Computed values

ScNiAs (P63mc) by r²SCAN → opaque-surface solar absorptance α_sol 53 %, T_vis of a 10 nm film 19 %, hyperbolic spectral bandwidth Δ(ħω) 0.00 eV, mean interband ε″ (800–2500 nm) 12
Sn2ZrS3Se3 (P3m1, trigonal) by rVV10 → V/N 25 Å³/atom
Na3YPu2Se6 (C2/m) by r2SCAN+rVV10 shifted to the HSE06 gap → calculated onset–gap separation (E_onset − E_gap) 0.69 eV, direct absorption edge (α = 10 μm⁻¹) 3.46 eV, direct-transition absorption coefficient α(589 nm) 0.00 per μm, ideal solar cell efficiency for a 0.5 μm thick absorber with direct absorption only 9.3 %
(101) B19 PtV surface, outermost layer V, subsurface Pt by r²SCAN → magnetic moment within the atomic spheres of the uppermost V atoms 1.99 μB
MoPd3Cu2 (P4/mmm) by r²SCAN → interband contribution to ε2 at 0.5 eV 69, interband contribution to ε2 at 0.75 eV 55, interband contribution to ε2 at 1 eV 54, interband contribution to ε2 at 1.25 eV 38, interband contribution to ε2 at 1.5 eV 30, interband contribution to ε2 at 2 eV 26
RhPbLi4O6 (C2, monoclinic) by r²SCAN → net magnetization 0.1 μB/atom
BaSrCa6 (P-6m2) by r²SCAN → Bader partial charge averaged over Ba sites 0.55 e, Bader partial charge averaged over Sr sites 0.93 e, Bader partial charge averaged over Ca sites -0.25 e
V6O13 (hexavanadium tridecaoxide) (C2/m, monoclinic) by PBEsol → V/N 11 Å³/atom; vs expt.: volume 11.49 Å³/atom (diffraction)
Sn3InMg4Sr2 (P-4m2, tetragonal) by r²SCAN → electron occupation of the 5p subshell per tin atom 4.2, tin 5p band centre (filled states only, Fermi level at zero) -2.04 eV
Fe5Ta (Cmmm, orthorhombic) by r²SCAN → interband contribution to ε2 at 0.5 eV 45, interband contribution to ε2 at 0.75 eV 30, interband contribution to ε2 at 1 eV 33, interband contribution to ε2 at 1.25 eV 33, interband contribution to ε2 at 1.5 eV 30, interband contribution to ε2 at 2 eV 26
Bi3O4Cl (C2/c, monoclinic), holes by r2SCAN + SOC → Seebeck coefficient at 900 K and a carrier concentration of 1e+18 cm⁻³ 773 uV/K, Seebeck coefficient at 900 K and a carrier concentration of 1e+19 cm⁻³ 575 uV/K, Seebeck coefficient at 900 K and a carrier concentration of 1e+20 cm⁻³ 376 uV/K, Seebeck coefficient at 900 K and a carrier concentration of 1e+21 cm⁻³ 175 uV/K
trigonal barium disilicide (P-3m1, trigonal) by r2SCAN+rVV10 → net magnetization 0.0 μB/atom
La3Ir7Ga2 (R-3m), 193Ir Mössbauer spectrum by r²SCAN → average Mössbauer isomer shift (IS) referenced to iridium metal 0.62 mm/s
Cd2Ba2O2TeS (P3m1, trigonal) by HSE06 → calculated bandgap 1.5 eV
delafossite cuprous ferrite by r2SCAN+U → electron occupation of the 3d subshell per copper atom 9.6, occupied Cu 3d band center relative to the valence band maximum -1.54 eV, electron occupation of the 3d subshell per iron atom 5.7, occupied Fe 3d band center relative to the valence band maximum -6.89 eV, electron occupation of the 2p subshell per oxygen atom 5.2, occupied O 2p band center relative to the valence band maximum -4.55 eV
Zn11CuLa (C2/m, monoclinic) by r²SCAN → principal EFG component Vzz at the La site 5.50 ×10²¹ V/m², asymmetry parameter of the electric field gradient at La 0.41, La quadrupolar coupling constant CQ (absolute value) 27.4 MHz, highest-frequency La NQR line 5.76 MHz, principal EFG component Vzz at the Cu site -1.13 ×10²¹ V/m², asymmetry parameter of the electric field gradient at Cu 0.23